Within r2SCAN, Au2SnSb in P4/mmm is found to have an energy above the convex hull of 30 meV atom⁻¹, a cohesive energy of 3.22 eV/atom, a N(EF) of 0.44 per eV per atom, an unrenormalized Sommerfeld coefficient γ0 of 4.12 mJ/(mol K²), a calculated density of 11.4 g cm⁻³ and a ΔHf (incl. SOC) of -0.056 eV/atom.
ZrTe₃ in #11 was studied in r²SCAN+rVV10, where its energy above the convex hull equals 0.0 meV atom⁻¹, its cohesive energy equals 4.20 eV/atom, its N(EF) equals 0.30 per eV per atom, its unrenormalized Sommerfeld coefficient γ0 equals 2.80 mJ/(mol K²), its calculated density equals 6.67 g cm⁻³ and its ΔHf (incl. SOC) equals -0.828 eV/atom. Experiment gives it a density of 6970 kg/m³.
Within r²SCAN+rVV10, Sb-Se-Ge glass (33 at.% Se and 31 at.% Ge, balance Sb) (remark: a learned potential made the glass) is found to have a phonon entropy at 300 K of 5.11 k_B per atom and a ZPVE of 24.0 meV atom⁻¹.
MgNiRh₂B in #123 was studied in r2SCAN, where its energy above the convex hull equals 77 meV atom⁻¹, its cohesive energy equals 5.09 eV/atom, its N(EF) equals 0.41 per eV per atom, its unrenormalized Sommerfeld coefficient γ0 equals 4.90 mJ/(mol K²) and its calculated density equals 7.82 g cm⁻³.
La3Au in Pnma was studied in r2SCAN, where its energy above the convex hull equals 17 meV atom⁻¹, its cohesive energy equals 4.26 eV/atom, its N(EF) equals 0.91 per eV per atom, its unrenormalized Sommerfeld coefficient γ0 equals 8.60 mJ/(mol K²), its calculated density equals 7.54 g cm⁻³ and its ΔHf (incl. SOC) equals -0.477 eV/atom.
K4FeTe3 in P21/m was studied in PET-OMat, harmonic, on a structure that the potential relaxed and DFT didn't, where its upper-to-lower edge frequency ratio of the lowest phonon band gap (machine-learning potential, 1 if no gap) equals 1.63, its EZP (ML potential) equals 16.7 meV atom⁻¹ and its vibrational contribution to the entropy at T = 298 K (ML potential) equals 396.0 J/(mol K).
ScNb₂Ga₂ in #127 was studied in r2SCAN, where its energy above the convex hull equals 113 meV atom⁻¹, its cohesive energy equals 4.91 eV/atom, its N(EF) equals 0.66 per eV per atom, its unrenormalized Sommerfeld coefficient γ0 equals 7.80 mJ/(mol K²) and its calculated density equals 6.98 g cm⁻³.
The (1 1 0) surface of TiPd₂Zn₃ in #99 (9.0 Å slab) was studied in PBEsol+DMFT, where its Sommerfeld coefficient γ equals 18.174 mJ/(mol K²).
NiCuAu2 in Cmmm was studied in r2SCAN, where its energy above the convex hull equals 62 meV atom⁻¹, its cohesive energy equals 3.82 eV/atom, its N(EF) equals 0.32 per eV per atom, its unrenormalized Sommerfeld coefficient γ0 equals 3.00 mJ/(mol K²), its calculated density equals 15.07 g cm⁻³ and its ΔHf (incl. SOC) equals 0.010 eV/atom.
Ca₂Pt₄Sn₃ in #64 was studied in r2SCAN, where its energy above the convex hull equals 43 meV atom⁻¹, its cohesive energy equals 4.90 eV/atom, its N(EF) equals 0.44 per eV per atom, its unrenormalized Sommerfeld coefficient γ0 equals 9.27 mJ/(mol K²), its calculated density equals 10.91 g cm⁻³ and its ΔHf (incl. SOC) equals -0.796 eV/atom.
Y₄AlSe₃ in #221 was studied in r2SCAN, where its energy above the convex hull equals 18 meV atom⁻¹, its cohesive energy equals 5.09 eV/atom, its N(EF) equals 0.30 per eV per atom, its unrenormalized Sommerfeld coefficient γ0 equals 5.68 mJ/(mol K²) and its calculated density equals 5.19 g cm⁻³.
Within r2SCAN, Ni₂RhZn₄ in #139 is found to have an energy above the convex hull of 57 meV atom⁻¹, a cohesive energy of 3.22 eV/atom, a N(EF) of 0.37 per eV per atom, an unrenormalized Sommerfeld coefficient γ0 of 6.16 mJ/(mol K²) and a calculated density of 8.41 g cm⁻³.
Within r2SCAN, Ti₄CN₃ in #166 is found to have an energy above the convex hull of 11 meV atom⁻¹, a cohesive energy of 6.81 eV/atom, a N(EF) of 0.35 per eV per atom, an unrenormalized Sommerfeld coefficient γ0 of 6.56 mJ/(mol K²) and a calculated density of 5.29 g cm⁻³.
Ga₃P₂As in #44 was studied in PET-OMAD-S (machine-learned potential), where its lowest zone-center optical phonon frequency (negative if imaginary) equals 80.26 cm^-1, its mean linear expansion coefficient α at 300 K equals 4.828 ppm/K, its Grüneisen parameter at 300 K equals 0.592, its isobaric heat capacity at 300 K equals 134.82 J/(mol K) and its entropy at 298.15 K equals 175.14 J/(mol K).
Within r²SCAN+U, Ca3PuTi4O12 in Pm is found to have an energy above the convex hull of 0.0 meV atom⁻¹, a N(EF) of 0.15 per eV per atom, an unrenormalized Sommerfeld coefficient γ0 of 7.2 mJ/(mol K²), a calculated density of 5.44 g cm⁻³ and a DOS at EF with SOC of 0.16 per eV per atom.
SrCaBi in P4/nmm was studied in r²SCAN+rVV10, where its energy above the convex hull equals 66 meV atom⁻¹, its cohesive energy equals 3.17 eV/atom, its N(EF) equals 0.12 per eV per atom, its unrenormalized Sommerfeld coefficient γ0 equals 0.87 mJ/(mol K²), its calculated density equals 5.26 g cm⁻³ and its ΔHf (incl. SOC) equals -0.915 eV/atom.
MnNi₄Zn₅ in #123 was studied in r2SCAN, where its energy above the convex hull equals 32 meV atom⁻¹, its cohesive energy equals 3.13 eV/atom, its N(EF) equals 0.38 per eV per atom, its unrenormalized Sommerfeld coefficient γ0 equals 8.9 mJ/(mol K²) and its calculated density equals 8.46 g cm⁻³.
CuV₂O₆ in #15 was studied in r2SCAN, where its Cv (T = 50 K) equals 30.6 J/(mol K), its Cv (T = 100 K) equals 75.6 J/(mol K), its Cv (T = 200 K) equals 132.3 J/(mol K), its Cv (T = 298 K) equals 163.8 J/(mol K), its Cv (T = 600 K) equals 202.5 J/(mol K) and its Cv (T = 1000 K) equals 216.0 J/(mol K). In the lab, CuV2O6 (P-1) shows a heat capacity of 175.1 J/(mol K) (powder, 320 K, DSC).
MgHf₃Rh₄ in #166 was studied in r2SCAN, where its energy above the convex hull equals 26 meV atom⁻¹, its cohesive energy equals 6.22 eV/atom, its N(EF) equals 0.75 per eV per atom, its unrenormalized Sommerfeld coefficient γ0 equals 14.16 mJ/(mol K²), its calculated density equals 12.06 g cm⁻³ and its ΔHf (incl. SOC) equals -0.906 eV/atom.
Within PBEsol+DMFT, LaYPd2 in Fm-3m (on the lattice of LaYAg2) is found to have a Sommerfeld coefficient γ of 6.948 mJ/(mol K²).
Ti3Pd4In2 in P-3m1 was studied in PBEsol+DMFT, where its Sommerfeld coefficient γ equals 26.838 mJ/(mol K²).
Within r2SCAN, EuFe₂As₂ in #139 is found to have a Cp(300 K) of 121.5 J/(mol K), a mass-specific heat capacity at 300 K of 0.294 J g⁻¹ K⁻¹ and an electronic heat capacity of 1.5 J/(mol K).
Sr8Pt2In in C2/m was studied in r2SCAN, where its energy above the convex hull equals 87 meV atom⁻¹, its cohesive energy equals 3.01 eV/atom, its N(EF) equals 0.81 per eV per atom, its unrenormalized Sommerfeld coefficient γ0 equals 21.0 mJ/(mol K²), its calculated density equals 4.83 g cm⁻³ and its ΔHf (incl. SOC) equals -0.431 eV/atom.
Within PBEsol+DMFT, Co₂AgSn₄ in #166 is found to have a Sommerfeld coefficient γ of 10.899 mJ/(mol K²).